Calculated properties

According to r²SCAN, Bi₂CaTeSe₃ (P3m1) has a net magnetization of 0.00 μB per atom.
At the r2SCAN+rVV10 level, BaNa₂H₄ (Cmcm) shows an average Bader volume of Na of 10.0 Å3, an average Bader volume of Ba of 27.9 Å3 and an average Bader volume of H of 16.6 Å3.
According to r²SCAN, NiAs-type nickel bismuthide(0001) surface (outermost layer half a plane of Bi, subsurface Ni) has a surface relaxation Δz of the outer Bi atoms (relative to the slab center, outward positive) of -0.06 Å.
According to r2SCAN+rVV10, MnSbO (P4/nmm) has a principal component of the electric field gradient at the manganese site of 6.28 ×10²¹ V/m², a quadrupole asymmetry parameter for manganese of 0.00, an abs(CQ) for Mn of 50.1 MHz, a highest zero-field quadrupole resonance frequency of the Mn nuclei of 15.0 MHz, a principal component of the electric field gradient at the antimony site of -27.1 ×10²¹ V/m² and a quadrupole asymmetry parameter for antimony of 0.06.
At the r²SCAN level, TiHfCa₂O₆ (R3) shows a cell volume per atom of 12.8 Å³/atom.
According to HSE06, Nb₂Se₃ (P2₁/m) has a cell volume per atom of 20.1 Å³/atom. Measurements on it find a volume of 20.02 Å³/atom (diffraction).
At the HISS+SOC level, L12 SnPt₃ shows a mean density of states in a window of roughly ±0.2 eV centred on EF of 0.260 states/eV per atom and a mean Fermi speed of 2.891 10⁵ m/s.
According to r²SCAN, InSc₄N₃ (P6₃/mmc) has a L* value of 66, a CIELAB a* of 1, a CIE b* of 12 and a chroma (C*ab) of 12.
According to r²SCAN, yttrium orthovanadate (YVO₄) (Cmcm) has a computed lowest direct bandgap of 3.658 eV. Measurements on YVO4 (I41/amd) find a band gap of 3.7 eV (host lattice of activated phosphor).
According to LAK, GaInFeMn (Pmmm) (-3% (010) biaxial strain) has a mean density of states in a window of roughly ±0.2 eV centred on EF of 0.332 states/eV per atom, a mean Fermi speed of 6.969 10⁵ m/s, a spin polarisation near the Fermi level of -12.37 % and a maximum site-projected spin moment of 3.611 Bohr magnetons.
According to PET-MAD-S 1.6 (machine-learned potential), HgBeZn2S2Se2 (P2) (+1.5% shear strain between [001] and [010]) has an energy difference ΔE with respect to the unstrained lattice of 0.469 meV/atom and a τ_shear of 0.510 GPa.
At the rVV10 level, a neutral missing Se atom (3-fold site) in V₂PdS₂Se₄ (C2/m) (27-atom supercell, referenced to the pure elements) shows a defect formation enthalpy ΔHf of 1.57 eV.
At the r²SCAN level, RhGaCa₂O₅ (Cmc2₁) shows an elastic stiffness constant C11 of 279 GPa, an elastic stiffness constant C12 of 81.6 GPa, an elastic stiffness constant C13 of 52.6 GPa, an elastic stiffness constant C22 of 333 GPa, an elastic stiffness constant C23 of 97.4 GPa and an elastic stiffness constant C33 of 114 GPa.
According to r²SCAN, AuPd₂Mg₂Sc₅ (P4/mbm) has an unscreened free-carrier plasma energy ħω_p of 2.77 eV, a minimum unscreened ħω_p over polarizations of 2.37 eV, an energy of the lowest-lying plasmon of 11.90 eV, a localised surface plasmon Q factor (−ε1/ε2) for 633 nm light of 0.36, a solar absorptance at zero transmittance of 40 % and a T_vis of a 10 nm film of 31 %.
According to r²SCAN, RhAsS (P2₁3) has a ΔHf of -0.75 eV atom⁻¹.
According to PBEsol, VNbF₆ (I4/mmm) has a compression modulus of 98 GPa.
At the HSE06 level, SrCuP2O7 (P21/c) shows a maximum absolute site-projected moment within Cu spheres of 0.78 Bohr magnetons.
According to r2SCAN+rVV10 shifted to the HSE06 gap, GeSeS (P2₁/c) has a photon energy at which the direct absorption coefficient reaches 1 μm⁻¹ of 2.95 eV, a computed absorption onset relative to the band gap of 0.34 eV, a photon energy at which the direct absorption coefficient reaches 10 μm⁻¹ of 3.38 eV, a direct absorption coefficient at 589 nm of 0.00 per μm and an ideal solar conversion efficiency of a 0.5 micron thick PV cell without phonon-assisted absorption of 4.4 %.
At the r2SCAN+U level, PdNiTeO₆ (P4₂nm) shows a me* (DOS) of 0.80 mₑ, a conduction-band effective DOS at room temperature of 1.8e+19 cm^-3, an energy separation to the next conduction band of the same spin of 0.10 eV, a valence-band hole effective mass of 9.8 mₑ, a density-of-states mass md* for holes of 8.9 mₑ and a valence band effective density of states Nv at room temperature of 6.7e+20 cm^-3.
According to PBEsol, Sn-site Au in alpha-PbO2-type tin dioxide (Pbcn) (doped with 12.5% gold) has a computed energy of the lowest unoccupied state relative to the highest occupied state of 0.000 eV.
According to HSEsol, CdCa₄Ba (P4/mmm) has a lowest optical phonon frequency at Γ (imaginary shown as negative) of 39.86 cm^-1.
At the r2SCAN with HSE06 band edges level, S-site F in GeSiS₄ (I4̄) (growth conditions giving the lowest defect formation energy) shows a formation energy with the Fermi level at midgap of 1.26 eV.
According to r²SCAN, V₂SrSiO₈ (P3̄) has a ΔHf of -2.82 eV atom⁻¹.
At the HSE06 level, the (0 0 1) face of silica (SiO₂) (P1̄) (outermost layer O, subsurface Si, from the bulk band edges) shows a surface ionization energy of 11.56 eV. As measured, SiO2 (amorphous) has a surface ionisation energy of 9.4 eV.
According to AM05, AlAu₅Mn (P4/mmm) has a mean density of states in a window of roughly ±0.4 eV centred on EF of 0.383 states/eV per atom and a maximum site-projected spin moment of 4.053 Bohr magnetons.
At the PET-OMat-S (machine-learned potential) level, Sr2CoPd3Zn4 (P-4m2) shows a lowest optical phonon frequency at Γ (imaginary shown as negative) of 40.79 cm^-1.
According to HSE06, BiF₄ (I4/mmm) has a computed energy gap of 2.36 eV.
At the BEEF-vdW level, a neutral missing Al atom (next to 4 Cu and 4 Ni) in Al₄CuNi₃ (Pmmm) (32 atoms per supercell) shows a mean density of states in a window of roughly ±0.4 eV centred on EF of 0.370 states/eV per atom.
At the r2SCAN with HSE06's shift level, amorphous arsenic-antimony-tellurium-selenium (42 at.% As, 17 at.% Sb, 12 at.% Te and 29 at.% Se) (remark: a learned potential made the glass) shows a refractive index n at λ = 1550 nm of 3.616.
According to r2SCAN+U, Ni₁₅Te₁₂O₃₄Cl₁₀ (P1̄) has a TCW of -31 K.
At the r²SCAN level, Sc3Ni2Zn4 (C2/m) shows a computed energy gap of 0.00 eV.
According to r²SCAN, CdMgGe₂As₄ (I4̄) (remark: signs depend on the cell's orientation) has a d14 coefficient for second-harmonic generation of 181 pm/V and a d31 coefficient for second-harmonic generation of -3.77 pm/V.